First-principles data

MnZr3N5 in C2/m, no. 12 | DFT (r2SCAN) | largest atomic moment 3.44 μB | magnetisation 0.00 T | size of the spin polarisation at Fermi level 0.00 % | lead of parallel spins over the best other order -99 meV per magnetic atom
Mg3NiO4 in R-3m, no. 166 | r2SCAN+U (remark: the magnetic order is undecided) | largest atomic moment 1.69 μB | magnetisation 0.31 T | lead of parallel spins over the best other order 0.0 meV per magnetic atom
CoNi in Pmma | DFT (r2SCAN) | largest atomic moment 2.04 μB | magnetisation 1.45 T | size of the spin polarisation at Fermi level 52 % | lead of parallel spins over the best other order 102 meV per magnetic atom [experiment: CoNi (Fm-3m): ordered moment = 1.8 μB (for Co, neutron diffraction), saturation moment per atom = 1.2 μB (extrapolated to 0 K and infinite field, magnetic induction)]
Cu2MnGeTe4 in I-42m | DFT (r2SCAN) | largest atomic moment 4.34 μB | magnetisation 0.00 T | lead of parallel spins over the best other order -13 meV per magnetic atom
PbTh2N2 in I4/mmm, no. 139 | DFT (r2SCAN) (remark: the magnetic order is undecided) | largest atomic moment 0.21 μB | magnetisation 0.00 T | size of the spin polarisation at Fermi level 0.00 % | lead of parallel spins over the best other order -2 meV per magnetic atom
Mn4Co2Po in Cmcm, no. 63 | DFT (r2SCAN) | largest atomic moment 3.66 μB | magnetisation 0.00 T | size of the spin polarisation at Fermi level 0.00 % | lead of parallel spins over the best other order -92 meV per magnetic atom
Ca5Ni9 in R3m, no. 160 | DFT (r2SCAN) | largest atomic moment 0.37 μB | magnetisation 0.08 T | size of the spin polarisation at Fermi level 38 % | lead of parallel spins over the best other order 5 meV per magnetic atom
TiRu3B2 in Pm | DFT (r2SCAN) (remark: the magnetic order is undecided) | largest atomic moment 1.29 μB | size of the spin polarisation at Fermi level 8 % | lead of parallel spins over the best other order 3 meV per magnetic atom
ScIn22MoSe30S6 in Cm | r2SCAN+rVV10 | largest atomic moment 1.99 μB | magnetisation 0.00 T | lead of parallel spins over the best other order -2 meV per magnetic atom
Hf5Fe2Cu in P4/mmm, no. 123 | DFT (r2SCAN) | largest atomic moment 1.03 μB | magnetisation 0.00 T | size of the spin polarisation at Fermi level 0.00 % | lead of parallel spins over the best other order -16 meV per magnetic atom
A-site-ordered perovskite SrCu3Ru4O12 | DFT (r2SCAN) | largest atomic moment 0.95 μB | magnetisation 0.28 T | size of the spin polarisation at Fermi level 100 %
Fe5Pd7 in P4/mmm, no. 123 | DFT (PBEsol) | largest atomic moment 3.23 μB | magnetisation 1.24 T | size of the spin polarisation at Fermi level 58 % | lead of parallel spins over the best other order 37 meV per magnetic atom
Ni2Pd6H in Fm-3m, no. 225 | DFT (r2SCAN) | largest atomic moment 1.23 μB | magnetisation 0.39 T | size of the spin polarisation at Fermi level 58 % | lead of parallel spins over the best other order 32 meV per magnetic atom
CsCrV2O7 in P2/c, no. 13 | r2SCAN+U (remark: the magnetic order is undecided) | largest atomic moment 2.37 μB | magnetisation 0.24 T | lead of parallel spins over the best other order 0.0 meV per magnetic atom
Sr3Co2O6 in Cmce, no. 64 | r2SCAN+U | largest atomic moment 2.75 μB | magnetisation 0.00 T | lead of parallel spins over the best other order -182 meV per magnetic atom [experiment: Sr3Co2O6 (R-3c): saturation moment per atom = 0.4091 μB (powder, in a saturating field, SQUID magnetometry)]
LaFeTeO6 in P312, no. 149 | hybrid DFT (HSE06) | largest atomic moment 4.05 μB | magnetisation 0.00 T | lead of parallel spins over the best other order -1 meV per magnetic atom
MgNi4O8 in R-3m, no. 166 | r2SCAN+U | largest atomic moment 1.71 μB | magnetisation 0.00 T | lead of parallel spins over the best other order -4 meV per magnetic atom
SrLa3Mn4Sn4 in P4/nmm | DFT (r2SCAN) | largest atomic moment 4.19 μB | magnetisation 0.00 T | size of the spin polarisation at Fermi level 0.00 % | lead of parallel spins over the best other order -119 meV per magnetic atom
EuGeBr in P-3m1 | r2SCAN+rVV10 (remark: the magnetic order is undecided) | largest atomic moment 6.80 μB | magnetisation 0.95 T | size of the spin polarisation at Fermi level 85 % | lead of parallel spins over the best other order 0.0 meV per magnetic atom
Mn2Fe3Ga3 in Cm, no. 8 | DFT (r2SCAN) | largest atomic moment 3.52 μB | magnetisation 0.00 T | size of the spin polarisation at Fermi level 0.00 % | lead of parallel spins over the best other order -39 meV per magnetic atom
Ag12Zn11In12OsSe36 in Cm | r2SCAN+rVV10 (remark: the magnetic order is undecided) | largest atomic moment 0.90 μB | magnetisation 0.00 T | size of the spin polarisation at Fermi level 0.00 % | lead of parallel spins over the best other order -2 meV per magnetic atom
Fe2MoAl in Fm-3m | DFT (r2SCAN) | largest atomic moment 2.23 μB | magnetisation 0.00 T | size of the spin polarisation at Fermi level 0.00 % | lead of parallel spins over the best other order -260 meV per magnetic atom
CrMoO4 in Cmmm, no. 65 | r2SCAN+U | largest atomic moment 2.43 μB | magnetisation 0.73 T | lead of parallel spins over the best other order 23 meV per magnetic atom
Cu2InMoO4 in R-3m, no. 166 | r2SCAN+U | largest atomic moment 1.79 μB | magnetisation 0.00 T | lead of parallel spins over the best other order -22 meV per magnetic atom